Computed values

PET-OMAD-S (machine-learned potential) gives InScN2 (P3m1) a lowest q = 0 optical phonon frequency ν_opt (minus sign if imaginary) of 115.3 1/cm, a mean coefficient of linear thermal expansion at T = 300 K of 2.878 ×10⁻⁶ K⁻¹, a mode-averaged Grüneisen parameter at T = 300 K of 0.555, a molar heat capacity at constant pressure and 300 K of 76.80 J/(mol K) and a S(298.15 K) of 80.92 J/(mol K).

PET-OMAD-S (machine-learned potential) predicts that tetragonal HfSnS4 (I-4) has a lowest q = 0 optical phonon frequency ν_opt (minus sign if imaginary) of 69.23 1/cm, a mean coefficient of linear thermal expansion at T = 300 K of 27.53 ×10⁻⁶ K⁻¹, a mode-averaged Grüneisen parameter at T = 300 K of 0.642, a molar heat capacity at constant pressure and 300 K of 138.06 J/(mol K) and a S(298.15 K) of 217.86 J/(mol K).

GGA-PBEsol predicts that NaYSe2 (R-3m) has a lowest q = 0 optical phonon frequency ν_opt (minus sign if imaginary) of 122.0 1/cm, a mean coefficient of linear thermal expansion at T = 300 K of 18.48 ×10⁻⁶ K⁻¹, an α_⊥c(300 K) of 13.69 ×10⁻⁶ K⁻¹, a linear expansion coefficient α_∥c at 300 K of 28.07 ×10⁻⁶ K⁻¹, a mode-averaged Grüneisen parameter at T = 300 K of 1.405 and a molar heat capacity at constant pressure and 300 K of 98.24 J/(mol K).

GGA-PBEsol predicts that tetragonal Ti2Ag (I4/mmm) has a lowest q = 0 optical phonon frequency ν_opt (minus sign if imaginary) of 131.4 1/cm, a mean coefficient of linear thermal expansion at T = 300 K of 9.822 ×10⁻⁶ K⁻¹, a mode-averaged Grüneisen parameter at T = 300 K of 1.534, a molar heat capacity at constant pressure and 300 K of 72.39 J/(mol K) and a S(298.15 K) of 97.86 J/(mol K).

Experiment gives MgSiO3 (R-3) a linear thermal expansion coefficient of 8.13 10⁻⁶/K (298 to 876 K, X-ray cell volumes), a linear thermal expansion coefficient of 10 10⁻⁶/K (ilmenite, along c, 298 to 876 K) and a heat capacity of 77 J/(mol K) (300 K, smoothed fit to three published calorimetric data sets). Experiment gives MgSiO3 (Pbca) a Grüneisen parameter of 1.05 (single crystal, 295 K). GGA-PBEsol predicts that akimotoite (MgSiO3) has a lowest q = 0 optical phonon frequency ν_opt (minus sign if imaginary) of 282.5 1/cm, a mean coefficient of linear thermal expansion at T = 300 K of 6.562 ×10⁻⁶ K⁻¹, an α_⊥c(300 K) of 5.618 ×10⁻⁶ K⁻¹, a linear expansion coefficient α_∥c at 300 K of 8.449 ×10⁻⁶ K⁻¹, a mode-averaged Grüneisen parameter at T = 300 K of 1.308 and a molar heat capacity at constant pressure and 300 K of 80.50 J/(mol K).

Experiment gives InN (P63mc) at ambient pressure a linear thermal expansion coefficient of 2.9 10⁻⁶/K (along c, 295 K) and a heat capacity of 9.96 cal/(mol K) (298.15 K). Experiment gives InN (wurtzite, P63mc) at ambient pressure a linear thermal expansion coefficient of 3.8 10⁻⁶/K (298 K) and a linear thermal expansion coefficient of 3.75 10⁻⁶/K (in the basal plane, 260 K). PET-OMAD-S (machine-learned potential) gives InN (at 3 GPa) a lowest q = 0 optical phonon frequency ν_opt (minus sign if imaginary) of 77.57 1/cm, a mean coefficient of linear thermal expansion at T = 300 K of 4.020 ×10⁻⁶ K⁻¹, an α_⊥c(300 K) of 3.449 ×10⁻⁶ K⁻¹, a linear expansion coefficient α_∥c at 300 K of 5.164 ×10⁻⁶ K⁻¹, a mode-averaged Grüneisen parameter at T = 300 K of 0.834 and a molar heat capacity at constant pressure and 300 K of 38.98 J/(mol K).

As measured, NbFeSb (F-43m) has a linear thermal expansion coefficient of 8 10⁻⁶/K (powder, 300 to 1073 K, high-temperature XRD in He). GGA-PBEsol gives half-Heusler NbFeSb a lowest q = 0 optical phonon frequency ν_opt (minus sign if imaginary) of 211.7 1/cm, a mean coefficient of linear thermal expansion at T = 300 K of 6.521 ×10⁻⁶ K⁻¹, a mode-averaged Grüneisen parameter at T = 300 K of 1.620, a molar heat capacity at constant pressure and 300 K of 69.09 J/(mol K) and a S(298.15 K) of 83.49 J/(mol K).

GGA-PBEsol gives HfAg2In (Fm-3m) a lowest q = 0 optical phonon frequency ν_opt (minus sign if imaginary) of 112.0 1/cm, a mean coefficient of linear thermal expansion at T = 300 K of 12.90 ×10⁻⁶ K⁻¹, a mode-averaged Grüneisen parameter at T = 300 K of 2.186, a molar heat capacity at constant pressure and 300 K of 100.88 J/(mol K) and a S(298.15 K) of 178.88 J/(mol K).

As measured, FeTe2 (Pnnm) has a heat capacity of 17.6 cal/(mol K) (298 K) and a standard entropy of 100.3 J/(mol K) (298 K). GGA-PBEsol predicts that pyrite-type FeTe2 (Pa-3) has a lowest q = 0 optical phonon frequency ν_opt (minus sign if imaginary) of 101.5 1/cm, a mean coefficient of linear thermal expansion at T = 300 K of 9.267 ×10⁻⁶ K⁻¹, a mode-averaged Grüneisen parameter at T = 300 K of 1.615, a molar heat capacity at constant pressure and 300 K of 71.43 J/(mol K) and a S(298.15 K) of 94.20 J/(mol K).

When SrF2 (Fm-3m) is measured, the linear thermal expansion coefficient is 18.4 10⁻⁶/K (fluorite, 300 K), the Grüneisen parameter is 1.62 (CaF2 structure, thermodynamic), the heat capacity is 69.9 J/(mol K) (polycrystal, cast) and the standard entropy is 82.1 J/(mol K) (298 K). PET-OMAD-S (machine-learned potential) predicts that fluorite-type SrF2 has a lowest q = 0 optical phonon frequency ν_opt (minus sign if imaginary) of 212.5 1/cm, a mean coefficient of linear thermal expansion at T = 300 K of 18.93 ×10⁻⁶ K⁻¹, a mode-averaged Grüneisen parameter at T = 300 K of 1.762, a molar heat capacity at constant pressure and 300 K of 70.20 J/(mol K) and a S(298.15 K) of 82.89 J/(mol K).

As measured, ZnO (P63mc) has a linear thermal expansion coefficient of 6.77 10⁻⁶/K (hexagonal, 298 to 1273 K), a Grüneisen parameter of 0.81, a heat capacity of 40.25 J/(mol K) (zincite, 298 K) and a standard entropy of 43.9 J/(mol K) (wurtzite). GGA-PBEsol gives ZnO a lowest q = 0 optical phonon frequency ν_opt (minus sign if imaginary) of 94.65 1/cm, a mean coefficient of linear thermal expansion at T = 300 K of 3.501 ×10⁻⁶ K⁻¹, a mode-averaged Grüneisen parameter at T = 300 K of 0.539, a molar heat capacity at constant pressure and 300 K of 40.32 J/(mol K) and a S(298.15 K) of 45.24 J/(mol K).

GGA-PBEsol gives cubic NiBiSe (P213) a lowest q = 0 optical phonon frequency ν_opt (minus sign if imaginary) of 64.68 1/cm, a mean coefficient of linear thermal expansion at T = 300 K of 11.62 ×10⁻⁶ K⁻¹, a mode-averaged Grüneisen parameter at T = 300 K of 1.657, a molar heat capacity at constant pressure and 300 K of 74.13 J/(mol K) and a S(298.15 K) of 115.35 J/(mol K).